First-principles data

Within GGA-PBEsol, BaPt3Ag2 [P6/mmm] is found to have a C33 of 252.2 GPa, a C44 of 49.04 GPa, a Poisson's ratio (Hill) of 0.313, a longitudinal acoustic velocity (polycrystalline average) of 3.973 km/s, a transverse sound velocity v_t of the polycrystalline aggregate of 2.073 km/s and an elastic-constant Debye temperature T_D of 256.0 K.
Bi1 Ni1 Pd6 [P4/mmm] (+2% axial strain in the [001] direction) was studied in PBEsol+DMFT, where its largest paramagnetic-state d-shell local moment at long times equals 0.807 μ_B and its largest instantaneous d-shell moment m_inst equals 1.053 μ_B.
Within r²SCAN with HSE06 band edges, a copper vacancy in ilmenite-type CuVO3 [R-3] is found to have a (0/-1) thermodynamic transition level above the valence band edge of 0.04 eV and a (0/-1) thermodynamic transition level below the conduction band edge of 1.41 eV.
Ca2ScVO6 [P21/c] was studied in r²SCAN (remark: without LO-TO splitting), where its highest-frequency Γ mode without LO–TO splitting equals 789 cm^-1.
Within r²SCAN, Fe1 Mo1 Ru1 Zn1 [F-43m] is found to have a N_4d(E_F) of Mo in states/(eV·Mo atom) of 0.42, a N_3d(E_F) of Fe in states/(eV·Fe atom) of 1.39, a N_4d(E_F) of Ru in states/(eV·Ru atom) of 0.68 and a N_3d(E_F) of Zn in states/(eV·Zn atom) of 0.022.
Within r²SCAN+U, F5 Fr2 Mo1 O1 [I4mm] is found to have a saturation magnetic polarisation J_s of 0.057 T.
Within r²SCAN+rVV10, C10H10N4PtS4 [P-1] is found to have a H 1s electron count per atom (filled states) of 0.6, a centroid of the occupied H 1s PDOS (E_VBM = 0) of -6.82 eV, a S 3p electron count per atom (filled states) of 4.1 and a centroid of the occupied S 3p PDOS (E_VBM = 0) of -3.83 eV.
Within r²SCAN+U, Ca1 Ni1 O8 S2 [C2/m] is found to have an average QTAIM charge of Ca of 1.70 e, an average QTAIM charge of Ni of 1.47 e, an average QTAIM charge of S of 4.10 e and an average QTAIM charge of O of -1.42 e.
Within a learned potential, amorphous Si9As14Sb10S67 (remark: the network and its density may be an artifact of the potential) is found to have a mass density of 2.755 g/cc and a number density n of 35.543 atoms/nm³.
B2 Ni3 Y1 [P6/mmm] was studied in r²SCAN, where its yttrium electric field gradient (V_zz) equals 11.2 ×10²¹ V/m², its Y quadrupolar asymmetry parameter η_Q equals 0.00, its boron electric field gradient (V_zz) equals -0.62 ×10²¹ V/m², its B quadrupolar asymmetry parameter η_Q equals 0.00, its magnitude of e²qQ/h at the B site equals 0.606 MHz and its highest pure quadrupole resonance frequency of boron equals 0.303 MHz.
Within GGA-PBE, α-quartz-type gallium arsenate is found to have a C33 of 84.1 GPa, a C44 of 28.1 GPa and a C66 of 16.6 GPa. Measurements on it find a C33 of 103.5 GPa (single crystal, Brillouin spectroscopy), a C44 of 30.7 GPa (single crystal, Brillouin spectroscopy) and a C66 of 19.12 GPa (single crystal, Brillouin spectroscopy).
Within PBEsol+DMFT, Co2 Mn1 Pd2 [I4mm] is found to have a largest paramagnetic-state d-shell local moment at long times of 3.616 μ_B and a largest instantaneous d-shell moment m_inst of 3.766 μ_B.